Computed values

- AlV2O4 [I41/amd], double counting: following, kelvin: 600: PBEsol+DMFT at 600 K, paramagnetic PM-state E_gap (DMFT) 0.0 eV, ratio of the DMFT effective mass to the band mass 5.9, Sommerfeld coefficient γ per formula unit from DMFT 79.8 mJ/(mol K²), largest long-lived local moment along one axis in paramagnetic DMFT 2.2 Bohr magnetons, max. local √⟨m_z²⟩ (DMFT) 2.48 Bohr magnetons
- NiZr4S8 (nickel zirconium sulfide) [P3m1], u: 8.7, double counting: fixed, kelvin: 600: PBEsol+DMFT at 600 K with U = 8.7 eV and a fixed double counting, paramagnetic PM-state E_gap (DMFT) 0.0 eV, ratio of the DMFT effective mass to the band mass 2.9, Sommerfeld coefficient γ per formula unit from DMFT 5.8 mJ/(mol K²), largest long-lived local moment along one axis in paramagnetic DMFT 0.7 Bohr magnetons, max. local √⟨m_z²⟩ (DMFT) 1.05 Bohr magnetons
- Fe2B7 (iron boride) [C2/m], double counting: fixed, kelvin: 600: PBEsol+DMFT at 600 K with a fixed double counting, paramagnetic PM-state E_gap (DMFT) 0.0 eV, ratio of the DMFT effective mass to the band mass 1.3, Sommerfeld coefficient γ per formula unit from DMFT 8.4 mJ/(mol K²), largest long-lived local moment along one axis in paramagnetic DMFT 0.4 Bohr magnetons, max. local √⟨m_z²⟩ (DMFT) 1.72 Bohr magnetons
- Mn2Co2N (manganese cobalt nitride) [P4/mmm], double counting: fixed, kelvin: 600: PBEsol+DMFT at 600 K with a fixed double counting, paramagnetic PM-state E_gap (DMFT) 0.0 eV, largest long-lived local moment along one axis in paramagnetic DMFT 3.3 Bohr magnetons, max. local √⟨m_z²⟩ (DMFT) 3.53 Bohr magnetons
- Fe3Co2 intermetallic [R-3m], double counting: fixed, kelvin: 600: PBEsol+DMFT at 600 K with a fixed double counting, paramagnetic PM-state E_gap (DMFT) 0.0 eV, largest long-lived local moment along one axis in paramagnetic DMFT 2.2 Bohr magnetons, max. local √⟨m_z²⟩ (DMFT) 2.58 Bohr magnetons
- LiMn8Ge3 [Imm2], double counting: fixed, kelvin: 600: PBEsol+DMFT at 600 K with a fixed double counting, paramagnetic PM-state E_gap (DMFT) 0.0 eV, largest long-lived local moment along one axis in paramagnetic DMFT 3.2 Bohr magnetons, max. local √⟨m_z²⟩ (DMFT) 3.47 Bohr magnetons
- CaFeN2 (calcium iron nitride) [I-42d], double counting: following, kelvin: 600: PBEsol+DMFT at 600 K, paramagnetic PM-state E_gap (DMFT) 0.0 eV, ratio of the DMFT effective mass to the band mass 2.1, Sommerfeld coefficient γ per formula unit from DMFT 15.9 mJ/(mol K²), largest long-lived local moment along one axis in paramagnetic DMFT 1.1 Bohr magnetons, max. local √⟨m_z²⟩ (DMFT) 2.20 Bohr magnetons
- Ba4Ti2O7 (barium titanium oxide) [C2/m], double counting: fixed, kelvin: 600: PBEsol+DMFT at 600 K with a fixed double counting, paramagnetic PM-state E_gap (DMFT) 0.0 eV, ratio of the DMFT effective mass to the band mass 1.9, Sommerfeld coefficient γ per formula unit from DMFT 34.3 mJ/(mol K²), largest long-lived local moment along one axis in paramagnetic DMFT 0.5 Bohr magnetons, max. local √⟨m_z²⟩ (DMFT) 1.34 Bohr magnetons
- LuCo4As2 (lutetium cobalt arsenide) [P4_2/mnm], double counting: fixed, kelvin: 600: PBEsol+DMFT at 600 K with a fixed double counting, paramagnetic PM-state E_gap (DMFT) 0.0 eV, ratio of the DMFT effective mass to the band mass 1.7, Sommerfeld coefficient γ per formula unit from DMFT 43.1 mJ/(mol K²), largest long-lived local moment along one axis in paramagnetic DMFT 0.4 Bohr magnetons, max. local √⟨m_z²⟩ (DMFT) 1.49 Bohr magnetons
- Ni3Bi2S2 (nickel bismuth sulfide) [I2_13], double counting: fixed, kelvin: 600: PBEsol+DMFT at 600 K with a fixed double counting, paramagnetic PM-state E_gap (DMFT) 0.0 eV, ratio of the DMFT effective mass to the band mass 1.1, Sommerfeld coefficient γ per formula unit from DMFT 5.0 mJ/(mol K²), largest long-lived local moment along one axis in paramagnetic DMFT 0.0 Bohr magnetons, max. local √⟨m_z²⟩ (DMFT) 0.99 Bohr magnetons; vs experiment: Ni3Bi2S2 (C2/m): band gap = 0 eV (a metal, no gap)
- Y2Mn6O9 (yttrium manganese oxide) [P-31m], u: 6.2, double counting: following, kelvin: 600: PBEsol+DMFT at 600 K with U = 6.2 eV, paramagnetic PM-state E_gap (DMFT) 3.6 eV, largest long-lived local moment along one axis in paramagnetic DMFT 4.8 Bohr magnetons, max. local √⟨m_z²⟩ (DMFT) 4.86 Bohr magnetons
- CoThTe3 (cobalt thorium telluride) [Cmcm], double counting: fixed, kelvin: 600: PBEsol+DMFT at 600 K with a fixed double counting, paramagnetic PM-state E_gap (DMFT) 0.0 eV, ratio of the DMFT effective mass to the band mass 2.9, Sommerfeld coefficient γ per formula unit from DMFT 25.6 mJ/(mol K²), largest long-lived local moment along one axis in paramagnetic DMFT 0.9 Bohr magnetons, max. local √⟨m_z²⟩ (DMFT) 1.56 Bohr magnetons